## orthorhombic LiBaCl₃ [Cmcm, #63]
r²SCAN results
average volume per atom: 24.7 A^3/atom

## rhombohedral Na₂TlAgF₆ [R3, #146]
HSE06 results
average volume per atom: 15.3 A^3/atom

## O3-sodium cobalt oxide
PBEsol results
average volume per atom: 9.3 A^3/atom

## orthorhombic chromium(III) tantalate (CrTaO₄) [Cmmm, #65]
PET-OMat-S (machine-learned potential) results
average volume per atom: 11.3 A^3/atom

## Ca2SbI [R-3m]
r²SCAN+rVV10 results
average volume per atom: 34.2 A^3/atom

## orthorhombic SrCaTiO₄ [Ama2, #40]
r²SCAN results
average volume per atom: 15.0 A^3/atom

## tetragonal Na₂LiCuS₂ [P4/nmm, #129]
r²SCAN results
average volume per atom: 16.9 A^3/atom

## tetragonal RbPd₂Sb₂ [I4/mmm, #139], nonmagnetic calculation
r²SCAN results
average volume per atom: 28.0 A^3/atom

## orthorhombic Mn₂Fe₈C [Pmma, #51]
r²SCAN results
average volume per atom: 11.6 A^3/atom

## monoclinic KNaFeO₃ [C2/c, #15]
r²SCAN+U results
average volume per atom: 13.5 A^3/atom

## trigonal KLaCu₂Sb₂ [P3̄m1, #164]
r²SCAN results
average volume per atom: 27.2 A^3/atom

## rock-salt MgS [Fm-3m], at 15 GPa
PW91 results
average volume per atom: 15.4 A^3/atom
observed: MgS (Fm-3m) at ambient pressure: volume 17.61 Å³/atom (diffraction)

## orthorhombic K₂O₃(ClO₄) [Cmcm, #63]
r²SCAN results
average volume per atom: 15.2 A^3/atom

## rhombohedral LuYBr₆ [R3̄, #148]
r²SCAN+rVV10 results
average volume per atom: 31.4 A^3/atom

## orthorhombic HfNiGe [Pnma, #62]
PBE results
average volume per atom: 15.5 A^3/atom

## orthorhombic PtAlSi [Pnma, #62]
PBE results
average volume per atom: 16.6 A^3/atom